Calculated properties

formula & space group & measured & method & mean atomic volume at room temperature (r²SCAN, lattice vibrations included) [Å3/atom] \\
\hline
Ga$_{4}$Ca$_{3}$O$_{9}$ & #35 & volume = 13.39 Å³/atom (diffraction) & r²SCAN, at 300 K with vibrations & 13.45 \\
CdMg$_{23}$Sr$_{6}$ & #225 & - & r²SCAN, at 300 K with vibrations & 28.63 \\
DyMg3 & Fm-3m & volume = 24.27 Å³/atom (diffraction) & r²SCAN, at 300 K with vibrations & 24.63 \\